r2SCAN run on CrB-type strontium monosilicide (space group Cmcm) finished: formation energy = -0.55 eV per atom [lab value: formation enthalpy -103.4 kJ/mol (powder, 298 K, Knudsen effusion mass spectrometry and weight loss)]
rev-vdW-DF2 run on tetragonal Ti2CuH2 (space group I4/mmm) finished: crystallographic density D_x = 5.36 g/cm³, E_compound − E_competing phases = 54 meV/atom, DOS at the Fermi level = 0.69 per eV per atom
PBE run on tetragonal SrMgSiSe4 (space group I-4) finished: formation energy = -1.14 eV per atom
HSEsol run on hexagonal caesium platinide (Cs2Pt) (space group P63/mmc) finished: V/N = 36.0 Å³ per atom
PBEsol run on RuCuAl2 (space group P4/mmm) finished: electron-phonon resistivity at 300 K = 9.4 μΩ cm
r2SCAN+U run on tetragonal Ba2Co2O5 (space group P4/mmm) finished: crystallographic density D_x = 6.21 g/cm³
PBE run on hexagonal diamond Si (space group P63/mmc) (remark: doubtful) finished: isotropically averaged linear thermal expansion coefficient (TEC) at 300 K = 2.533 ppm/K [lab value: Si (phase not stated): linear thermal expansion coefficient 2.6 10⁻⁶/K (thermally oxidized Si substrate)]
r2SCAN run on Pt2CuAl (space group Cmmm) finished: crystallographic density D_x = 14.46 g/cm³, E_compound − E_competing phases = 50 meV/atom, cohesion energy = 5.42 eV per atom, DOS at the Fermi level = 0.29 per eV per atom